C12H19NO4 (P21) was studied in hybrid DFT (HSE06), where its calculated minimum direct energy gap equals 5.43 eV and its calculated band gap with SOC equals 5.43 eV. Within rVV10, an In substitutional on Tl in TlHCl2 (P2_1/m, monoclinic) (substitution level 1/8) is found to have a substitution energy of 0.29 eV. Within r²SCAN+U, BaMo2O3(PO4)(P2O7) (Cc, monoclinic) is found to have a saturation magnetization of 0.043 T. The (110) surface plane of La2ScZn (P4mm, tetragonal) (5.0 Å slab) was studied in DFT (PBEsol), where its γ_surf equals 0.96 J/m². Cr4OF11 (P1) was studied in r²SCAN+U shifted to the HSE06 gap, where its calculated E_onset − Eg equals 0.03 eV, its energy at which direct absorption first reaches 10 per micrometre equals 3.18 eV, its α_dir(589 nm) equals 0.00 per μm and its ideal solar cell efficiency for a 0.5 μm thick absorber with direct absorption only equals 3.5 %. MgZr3Pd12 (P4/mmm, tetragonal) was studied in DFT (r2SCAN), where its density of states at the Fermi energy equals 0.27 per eV per atom. The (100) surface plane of NiPd2Te2 (Ibam, orthorhombic) (slab: large) was studied in RPBE, where its H adsorption energy (RPBE) equals -0.55 eV, its OOH adsorption energy using the revised PBE functional of Hammer, Hansen and Nørskov equals 2.77 eV and its E_ads(H) − E_ads(OOH) (RPBE) equals -3.32 eV. MgNiO2 (Pmmm, orthorhombic) was studied in hybrid DFT (HSE06), where its length of lattice vector a equals 2.958 Å, its length of lattice vector b equals 2.960 Å, its c equals 4.176 Å, its ρ equals 5.223 g/cm3 and its nearest-neighbor distance averaged over all atoms equals 2.088 Å. Within DFT (r2SCAN), KSrRhH6 (F-43m) is found to have a lowest zone-centre optic mode frequency (negative when imaginary) of 120.6 1/cm, a ⟨ε∞⟩ of 3.393, a direction-averaged n(0) of 1.842 and a ne − no of 0.000. Within hybrid DFT (HSE06), Mn2Te3 (P2_1/m, monoclinic) is found to have a calculated E_gap of 0.00 eV. Within DFT (r2SCAN), AcRh2Sn (R-3m, rhombohedral) is found to have a density of states at the Fermi energy of 0.46 per eV per atom. Experiment gives CaTiO3 (Pnma) a formation enthalpy of -1660.6 kJ/mol, or -3.4422 eV/atom (298 K). orthorhombic CaTiO3 (Pnma) was studied in DFT (LDA) (remark: doubtful: it includes the strain energy of another functional's geometry), where its E_f equals -3.53 eV atom⁻¹. Mg3Hf2TiIr3Ga3 (Imm2, orthorhombic) was studied in DFT (r2SCAN) (remark: without LO-TO splitting), where its highest-frequency Γ mode without LO–TO splitting equals 360 1/cm. Measurements on MoP2O7 (Pa-3) find a volume of 12.53 Å³/atom (diffraction). Within r²SCAN+U, MoP2O7 (Pa-3, cubic) is found to have a volume of 14.2 Å3/atom. NiCo2F6 (P4_2/mnm, tetragonal) was studied in r²SCAN+U, where its B0 equals 119 GPa. La4GeAsS2 (P2/m) was studied in r²SCAN+rVV10, where its ⟨q_Bader⟩(La) equals 1.63 e, its ⟨q_Bader⟩(Ge) equals -1.84 e, its ⟨q_Bader⟩(As) equals -1.74 e and its ⟨q_Bader⟩(S) equals -1.46 e. Ca4Pd3Zn (I4/mcm, tetragonal) was studied in DFT (r2SCAN), where its Ca 3d contribution to N(EF) in states per eV per Ca atom equals 0.36, its Pd 4d contribution to N(EF) in states per eV per Pd atom equals 0.10 and its Zn 3d contribution to N(EF) in states per eV per Zn atom equals 0.005. GeIrTe (P21/c) was studied in r²SCAN shifted to the HSE06 gap, where its calculated E_onset − Eg equals 0.34 eV, its energy at which direct absorption first reaches 10 per micrometre equals 1.79 eV, its α_dir(589 nm) equals 28 per μm and its ideal solar cell efficiency for a 0.5 μm thick absorber with direct absorption only equals 22.2 %. Within DFT (r2SCAN), Mg3B3C3Bi (R3, rhombohedral) is found to have a calculated E_gap of 0.00 eV. CuHg2BS4 (I-4) was studied in GW (G0W0@r²SCAN), where its quasiparticle weight at the valence band maximum equals 0.68 and its Z factor at the conduction band edge equals 0.74. Within DFT (PBEsol), Zr2Ta3Al (Cmmm, orthorhombic) is found to have a transverse acoustic velocity vT in polycrystalline form of 1.758 km s⁻¹ and a Debye temperature from elastic constants of 223.2 K. Nb2Ir2InSb (I-42d, tetragonal) was studied in DFT (r2SCAN), where its K/μ equals 2.47, its longitudinal sound velocity vL equals 5.02 km s⁻¹, its vt equals 2.58 km s⁻¹, its average sound velocity equals 2.89 km s⁻¹, its characteristic Debye temperature Θ equals 317 K and its κ_min equals 0.77 W m-1 K-1. Within r²SCAN+rVV10, Fm-3m Pt(100) on I4/mmm Sr2TiO4(001), fit 2 is found to have a shortest nearest-neighbor distance across the interface of 2.10 Å and an interfacial dipole shift of 3.56 eV. Within HSE06 with r²SCAN's spin-orbit shift, a vertical In2Se3-oct/arsenene heterostructure of monolayers is found to have a calculated bandgap of arsenene of 2.12 eV and a calculated bandgap of In2Se3-oct of 1.50 eV. Within evGW@r²SCAN, BaSr3Li4Sb4 (C2/m, monoclinic) is found to have a calculated lowest direct bandgap of 1.848 eV. In experiments on Ni3S4 (Fd-3m), the formation enthalpy is -301.2 kJ/mol (298 K). Within LAK, polydymite (Ni3S4) is found to have an E_f of -0.49 eV atom⁻¹. CuAuSn (I4/mmm, tetragonal) (uniaxial [110] strain of +3%) was studied in DFT (r2SCAN), where its length of lattice vector a equals 4.168 Å, its c equals 12.63 Å, its ρ equals 11.49 g/cm3, its nearest-neighbor distance averaged over all atoms equals 2.683 Å, its minimum distance from Au to its nearest neighbors equals 2.654 Å and its longest Au–X distance (X = first-shell neighbor) equals 3.015 Å. Within DFT (r2SCAN), K3Ta(O2)4 (I-42m, tetragonal) is found to have a highest infrared-active longitudinal optical mode frequency of 887 1/cm. The (30-31) surface of BaPd3Sn2 (P6mm) was studied in DFT (r2SCAN), where its γ_surf equals 0.76 J/m². Within DFT (r2SCAN), NbCoRu2 (Amm2, orthorhombic) is found to have a logarithmic volume derivative of the magnetic moment of 2.29 and a K of 240 GPa. CaMo2O7 (P2_1, monoclinic) was studied in DFT (r2SCAN), where its Mo 4d orbital occupancy per atom equals 3.4, its occupied Mo 4d band centre relative to the VBM equals -3.51 eV, its O 2p orbital occupancy per atom equals 4.8 and its occupied O 2p band centre relative to the VBM equals -1.89 eV. Within PET-OMat-S (machine-learned potential), AgCuZnSiTe2Se2 (P1, triclinic) is found to have a G_Hill of 19.84 GPa, an aggregate Young's modulus Y (VRH) of 52.41 GPa, a highest Γ-point phonon frequency of the simulation cell of 346.8 1/cm, an alloy formation enthalpy from the I-4 parent compounds AgCuZnSiSe4 and AgCuZnSiTe4 of 10.58 meV/atom, a Hill-averaged Poisson ratio of 0.321 and an isotropic aggregate VP of 3.732 km s⁻¹.